DFT results

formula	space group	functional	energy of formation [eV per atom]	measured
orthorhombic CdGaAsS	Pca2₁, orthorhombic	HSE06+D3	-0.56	-
A15 Mo3Ga	Pm-3n	PBEsol	-0.19	formation enthalpy = -66.4 kJ/mol (powder, high-temperature direct synthesis calorimetry)
orthorhombic YSc₃Se₄	Cmmm, orthorhombic	r²SCAN	-1.84	-
tetragonal Ti₂RuO₆	P-42₁m, tetragonal	r2SCAN+U	-2.60	-
tetragonal NaLiTe	P4/nmm, tetragonal	r2SCAN+rVV10	-1.16	-
Cu2InBSe4	I-42m	r2SCAN+rVV10	-0.34	-
Cs2AmBr5	Pnma	r2SCAN+rVV10	-1.99	-
monoclinic SbTeI	C2/m, monoclinic	PBE0	-0.26	formation enthalpy = -55.9 kJ/mol (at 298 K, by electromotive force measurements)
tetragonal Rb₄Mn₃F₁₀	I4/mmm, tetragonal	r2SCAN+U	-3.03	-
Mg2RhCu2	R-3m	r²SCAN	-0.18	-
cubic GaAl₃P₄	P-43m, cubic	r²SCAN	-0.69	-
monoclinic Pb₇O₄(BO₃)Br₃	C2/c, monoclinic	r2SCAN0	-1.45	-
tetragonal Sr₂Au₂Bi	P4/mbm, tetragonal	PBEsol	-0.73	-
orthorhombic HgZnTe₂	Pna2₁, orthorhombic	r2SCAN+rVV10	-0.34	-
RbNpF6	R-3	r2SCAN+U	-3.48	-
CaGeSe2	Fd-3m	LDA	-1.11	-
Na2CdGe2Se6	Cc	rev-vdW-DF2	-0.58	-
rhombohedral SrGa₂BiAs	R-3m, rhombohedral	r2SCAN+rVV10	-0.55	-
TaCr3Al2C2	P3m1	r²SCAN	-0.20	-
tetragonal Na₂SrV₄O₁₂	P4/nbm, tetragonal	r²SCAN	-2.67	-
cubic AcPdH₃	Pm-3m, cubic	r²SCAN	-0.52	-
tetragonal Mg₂HgZn₂Te₅	I-4m2, tetragonal	HSE06	-0.70	-
orthorhombic Y₂O₂S	Immm, orthorhombic	r²SCAN	-3.44	-
LiCuO	I4/mmm	r²SCAN	-1.30	formation enthalpy = -391.1 kJ/mol (powder, 298 K, HCl solution calorimetry at room temperature)
orthorhombic C₂H₅N₃O₄S₂	P2₁2₁2₁, orthorhombic	r2SCAN+rVV10	-0.58	-
tetragonal LiOH	P4/nmm, tetragonal	BEEF-vdW, with its ensemble's spread	-1.58	formation enthalpy = -484.93 kJ/mol (298.15 K)
Ti3Mn2Cu	P4/mmm	r²SCAN	-0.12	-
monoclinic CaAlSiN₃	Cc, monoclinic	PBE	-1.28	-
cubic TaCoSi	F-43m, cubic	r2SCAN+rVV10	-0.62	-
rhombohedral K₂Sn(SH)₆	R-3, rhombohedral	r2SCAN+rVV10	-0.56	-
La6Mg22Al	Fm-3m	r²SCAN	-0.09	-
monoclinic YIn₃S₆	P2₁/m, monoclinic	r2SCAN+rVV10	-1.17	-